Zn2STe (P-4m2, tetragonal) was studied in DFT-PBEsol (remark: without LO-TO splitting), where its ω_max(Γ) equals 265 cm-1.
Within PET-OMAD-S+D3(BJ) (machine-learned potential), HfZrS4 (C2/m, monoclinic) is found to have a ΔH_f of -1.71 eV atom⁻¹.
Within DFT-r2SCAN, LiSrGaAs2 (I-4m2) is found to have a crystallographic density D_x of 4.83 g/cm³, an energy relative to competing phases of 14 meV atom⁻¹ and a cohesive energy E_c of 3.30 eV atom⁻¹.
Within PBE+D3, Hg3Zn3S5Se (P3m1, trigonal) is found to have a hole eff. mass (directional harmonic avg.) of 0.181 m_e.
Experiment gives WSe2 (P63/mmc) a band gap of 1.2 eV (n-type). Within DFT-HSE06, 3R-WSe2 is found to have a calculated band gap of 1.57 eV.
Within DFT-PBEsol, RbAuTe (P63/mmc, hexagonal) (remark: without LO-TO splitting) is found to have an ω_max(Γ) of 118 cm-1.
Within DFT-PBEsol, TaW2 (Fmmm, orthorhombic) is found to have a DOS within ~0.2 eV of E_F of 0.442 states/eV per atom and a mean Fermi velocity ⟨v_F⟩ of 7.942 10⁵ m/s.
CsPt2Hg2 (I4/mmm) was studied in r2SCAN+rVV10, where its crystallographic density D_x equals 12.33 g/cm³, its cohesive energy E_c equals 2.94 eV atom⁻¹ and its DOS at the Fermi level equals 0.42 per eV per atom.
GaBP2 (R3m, rhombohedral) was studied in PET-MAD-S 1.6+D3(BJ) (machine-learned potential), where its lowest optical phonon frequency at Γ (imaginary shown as negative) equals 132.7 cm-1.
Experiment gives GeF2 (P212121) a formation enthalpy of -157.35 kcal/mol (298 K). Within r2SCAN+rVV10, GeF2 (Pnma, orthorhombic) is found to have a ΔH_f of -2.15 eV atom⁻¹.
When CdIn2Se4 (P-42m) is measured, the density is 5.54 g/cm³ (direct experimental density, not x-ray). Within r2SCAN+rVV10, CdIn2Se4 (I-42m) is found to have a crystallographic density D_x of 5.48 g/cm³, an energy relative to competing phases of -22 meV atom⁻¹ and a cohesive energy E_c of 3.20 eV atom⁻¹.
Cs3Cu4O8 (P-1, triclinic) was studied in DFT-r2SCAN, where its ΔH_f equals -0.97 eV atom⁻¹.
Within DFT (LDA), GeSi2C2Sn (P3m1, trigonal) is found to have a ΔH_f of 0.40 eV atom⁻¹.
VMn3B4 (Pm, monoclinic) was studied in DFT-r2SCAN, where its crystallographic density D_x equals 6.25 g/cm³, its energy relative to competing phases equals 51 meV atom⁻¹, its cohesive energy E_c equals 5.42 eV atom⁻¹ and its DOS at the Fermi level equals 0.48 per eV per atom.
Within DFT-r2SCAN, Gd2Pt2In (P4/mbm) is found to have a crystallographic density D_x of 12.12 g/cm³, an energy relative to competing phases of 26 meV atom⁻¹, a cohesive energy E_c of 5.50 eV atom⁻¹ and a DOS at the Fermi level of 0.61 per eV per atom.
Measurements on CaO (Fm-3m) find a highest zone-centre phonon of 295 cm⁻¹ (infrared dielectric response). CaO was studied in DFT-PBEsol (remark: without LO-TO splitting), where its ω_max(Γ) equals 277 cm-1.